Benchmark for Ni2P (P-62m)

Heat capacity at 300 K: calculated: PBEsol, quasi-harmonic to first order, at constant pressure, with the electrons' part, if any 70.2 J/(K mol Ni2P); DFT-r2SCAN 71.1 J/(K mol Ni2P) | measured: 64.81 J/(mol K) (heat capacity, 298 K)
Lattice constant a: calculated: revTPSS 5.796 Å; DFT-r2SCAN 5.81 Å; DFT-HSE06 5.808 Å; optB86b-vdW 5.851 Å; DFT-PBEsol 5.803 Å; BLYP 5.975 Å; revPBE 5.904 Å; rVV10 5.916 Å; RPBE 5.915 Å; DFT (LDA) 5.752 Å; rev-vdW-DF2 5.858 Å; r2SCAN+D3 5.782 Å; DFT-PBE 5.881 Å; r2SCAN-L 5.862 Å | measured: 5.865 Å (Fe2P type, XRD)
Volume: calculated: vdW-DF3-opt2 11.04 Å³/atom; DFT-HSE06 10.73 Å³/atom; PET-OMATPES (a learned potential that was trained on r2SCAN), at its own relaxed structure and not DFT's 10.88 Å³/atom; DFT-PBEsol 10.76 Å³/atom; MS-B86bl 10.83 Å³/atom; DFT (LDA) 10.47 Å³/atom; PBE+D3 10.79 Å³/atom; PET-OMat (a learned potential that was trained on PBE), at its own relaxed structure and not DFT's 11.11 Å³/atom; rev-vdW-DF2 11.08 Å³/atom; PET-OMat-S (machine-learned potential) 11.11 Å³/atom; DFT-PBE 11.2 Å³/atom; DFT-r2SCAN 10.89 Å³/atom; MACE-MPA-0 (machine-learned potential) 11.1 Å³/atom; PBE0 10.7 Å³/atom | measured: 11.17 Å³/atom (diffraction)